DFT results

Formula & Space group & Case & experimental value & Functional & Remark & Result \\
\hline
SbPS4 & P-1, #2 & N_{S}, 2i, frac. coords. 0.45 0.08 0.7, growth conditions minimizing the defect's E_form & - & r2SCAN+rVV10 with HSE06 band edges & further charges may be stable & defect formation energy of the +1 charge state for EF at the valence band edge 2.79 eV; defect formation energy of the 0 charge state for EF at the valence band edge 2.38 eV; defect formation energy of the -1 charge state for EF at the valence band edge 2.99 eV \\
vacancy-ordered double perovskite Cs2TeBr6 & Fm-3m, #225 & uniaxial strain ε = -0.75% along [001] & unstrained Cs2TeBr6 (Fm-3m): volume = 35.85 Å³/atom (diffraction) & r2SCAN meta-GGA & - & cell volume per atom 37.5 Å^3/atom \\
PrBa2SbO6 & Fm-3m, #225 & - & - & r2SCAN meta-GGA & - & formation energy per atom -2.82 eV atom⁻¹ \\
C6H7N3O & C2/c, #15 & - & - & r2SCAN+rVV10 & - & average volume of carbon atoms by Bader partitioning 9.1 Å³; average volume of hydrogen atoms by Bader partitioning 4.6 Å³; average volume of oxygen atoms by Bader partitioning 16.8 Å³; average volume of nitrogen atoms by Bader partitioning 14.5 Å³ \\
ErFe3B4O12 & R32, #155 & - & - & HSE06 hybrid DFT & - & ε∞ 3.83; index of refraction (n) 1.96; linear birefringence 0.077; normal-incidence reflectivity from ε∞ 0.105; electronic polarisability 23.0 Å³ per formula unit \\
InMgAgSe3 & Cm, #8 & conduction electrons & - & HSE06+SOC & - & Seebeck coefficient (1e+18 cm⁻³ doping, 300 K) -254 μV K⁻¹; Seebeck coefficient (1e+19 cm⁻³ doping, 300 K) -94 μV K⁻¹; Seebeck coefficient (1e+20 cm⁻³ doping, 300 K) -26 μV K⁻¹ \\
MnPd5As & P4/mmm & -3% biaxial strain in the (001) plane, other dimensions held & - & DFT (PBEsol) & not the ground state; doubtful & E(ε) − E(0) 36.94 meV/atom \\
C7H4O3S & P21/c & - & - & r2SCAN+rVV10 & - & main component Vzz of the EFG tensor at S -18.6 ×10²¹ V/m²; electric field gradient asymmetry η at the sulfur nucleus 0.98; magnitude of e²qQ/h at the S site 31.2 MHz; highest zero-field quadrupole resonance frequency of the S nuclei 17.9 MHz \\
SiC(100) [F-43m] with a W5Si3(100) overlayer & - & - & - & r2SCAN+rVV10 & this method failed a lab check: work of separation & work of interfacial separation 3.70 J/m² \\
Sr4GaSi3 & Pmm2 & +1% uniaxial strain along [001] & - & MS2 & - & average DOS within approximately ±0.2 eV of the Fermi level 0.300 states/eV per atom \\
CHI3 & P63 & at 8 GPa & - & rVV10 & doubtful & hole effective mass mh* harmonically averaged over directions 0.457 mₑ \\
Ag2MoBr6 & R-3 & - & - & r2SCAN+rVV10 & - & site magnetic moment (max.) 1.66 μB; saturation magnetic polarisation Js 0.10 T; absolute value of the spin polarization at EF 100 %; E(lowest non-FM order) − E(FM) 37 meV per magnetic atom \\